Crystal & Space group & Functional & Result & lab value \\
\hline
orthorhombic VMnGa$_{5}$ & Cmmm & r²SCAN & distance to the convex hull 27 meV per atom; cohesive energy 3.37 eV/atom; density of states at the Fermi level 0.25 per eV per atom; bare electronic specific heat coefficient γ 4.06 mJ/(mol K²); crystallographic density D$_{x}$ 7.19 g/cm3 & - \\
tetragonal FeRh$_{2}$Pt$_{9}$ & P4/mmm & r²SCAN & distance to the convex hull 20 meV per atom; cohesive energy 5.67 eV/atom; density of states at the Fermi level 1.25 per eV per atom; bare electronic specific heat coefficient γ 35.3 mJ/(mol K²); crystallographic density D$_{x}$ 18.82 g/cm3; heat of formation with spin-orbit effects included -0.108 eV/atom & - \\
tetragonal AgMg$_{2}$SnSe$_{4}$ & I-42m & r2SCAN+rVV10 & distance to the convex hull 132 meV per atom; cohesive energy 3.42 eV/atom; density of states at the Fermi level 0.31 per eV per atom; bare electronic specific heat coefficient γ 5.84 mJ/(mol K²); crystallographic density D$_{x}$ 4.41 g/cm3; heat of formation with spin-orbit effects included -0.780 eV/atom & - \\
hexagonal Mg$_{2}$AuAl$_{3}$ & P6$_{3}$/mmc & r²SCAN & distance to the convex hull 10 meV per atom; cohesive energy 3.20 eV/atom; density of states at the Fermi level 0.25 per eV per atom; bare electronic specific heat coefficient γ 3.48 mJ/(mol K²); crystallographic density D$_{x}$ 5.11 g/cm3; heat of formation with spin-orbit effects included -0.283 eV/atom & - \\
orthorhombic Mn$_{3}$P & Cmcm & r²SCAN & distance to the convex hull 2 meV per atom; cohesive energy 3.68 eV/atom; density of states at the Fermi level 0.32 per eV per atom; bare electronic specific heat coefficient γ 3.04 mJ/(mol K²); crystallographic density D$_{x}$ 6.30 g/cm3 & Mn3P (I-4): Sommerfeld coefficient 104 mJ/(mol K²), density 6.753 g/cm³ (X-ray) \\
Ca3Mg4In4 & Immm & r²SCAN & distance to the convex hull 19 meV per atom; cohesive energy 2.43 eV/atom; density of states at the Fermi level 0.49 per eV per atom; bare electronic specific heat coefficient γ 12.6 mJ/(mol K²); crystallographic density D$_{x}$ 3.78 g/cm3 & - \\
tetragonal Y$_{2}$Mn$_{3}$FeGe$_{4}$ & P-4m2 & r²SCAN & distance to the convex hull 2 meV per atom; cohesive energy 4.37 eV/atom; density of states at the Fermi level 0.48 per eV per atom; bare electronic specific heat coefficient γ 11.2 mJ/(mol K²); crystallographic density D$_{x}$ 6.48 g/cm3 & - \\
orthorhombic Pt$_{5}$Zn$_{2}$Si & Pbam & r²SCAN & distance to the convex hull 15 meV per atom; cohesive energy 5.11 eV/atom; density of states at the Fermi level 0.19 per eV per atom; bare electronic specific heat coefficient γ 3.60 mJ/(mol K²); crystallographic density D$_{x}$ 16.4 g/cm3; heat of formation with spin-orbit effects included -0.571 eV/atom & - \\
Nb2Rh9Pd & P4/mmm & r²SCAN & distance to the convex hull 31 meV per atom; cohesive energy 5.85 eV/atom; density of states at the Fermi level 0.77 per eV per atom; bare electronic specific heat coefficient γ 21.8 mJ/(mol K²); crystallographic density D$_{x}$ 11.76 g/cm3 & - \\
tetragonal LaNiAuGe$_{2}$ & I-4m2 & r²SCAN & distance to the convex hull 101 meV per atom; cohesive energy 4.58 eV/atom; density of states at the Fermi level 0.43 per eV per atom; bare electronic specific heat coefficient γ 5.05 mJ/(mol K²); crystallographic density D$_{x}$ 9.38 g/cm3; heat of formation with spin-orbit effects included -0.636 eV/atom & - \\
rhombohedral Ce$_{3}$Nd$_{4}$PmN$_{8}$ & R-3m & r²SCAN & distance to the convex hull 1 meV per atom; density of states at the Fermi level 0.49 per eV per atom; bare electronic specific heat coefficient γ 18.4 mJ/(mol K²); crystallographic density D$_{x}$ 7.80 g/cm3; total magnetisation with the Nd and Pm 4f moments omitted 0.00 μB per formula unit & - \\
MnFe6Co5 & Cmmm & r²SCAN & distance to the convex hull 62 meV per atom; cohesive energy 4.71 eV/atom; density of states at the Fermi level 0.46 per eV per atom; bare electronic specific heat coefficient γ 13.1 mJ/(mol K²); crystallographic density D$_{x}$ 8.20 g/cm3 & - \\
cubic CaMn$_{7}$O$_{12}$ & Im-3 & r2SCAN+U & distance to the convex hull 0.0 meV per atom; density of states at the Fermi level 0.12 per eV per atom; bare electronic specific heat coefficient γ 5.6 mJ/(mol K²); crystallographic density D$_{x}$ 5.08 g/cm3 & - \\
TmSc2Cu & Pnma & r²SCAN & distance to the convex hull 36 meV per atom; density of states at the Fermi level 0.79 per eV per atom; bare electronic specific heat coefficient γ 7.48 mJ/(mol K²); crystallographic density D$_{x}$ 5.97 g/cm3 & - \\
MnAu3Te4 & P-43m & r2SCAN+rVV10 & distance to the convex hull 98 meV per atom; cohesive energy 3.22 eV/atom; density of states at the Fermi level 0.43 per eV per atom; bare electronic specific heat coefficient γ 8.08 mJ/(mol K²); crystallographic density D$_{x}$ 9.05 g/cm3; heat of formation with spin-orbit effects included -0.110 eV/atom & - \\
Sc2CoGaC & P4/mmm & r²SCAN & distance to the convex hull 55 meV per atom; cohesive energy 5.17 eV/atom; density of states at the Fermi level 0.49 per eV per atom; bare electronic specific heat coefficient γ 5.80 mJ/(mol K²); crystallographic density D$_{x}$ 5.04 g/cm3 & - \\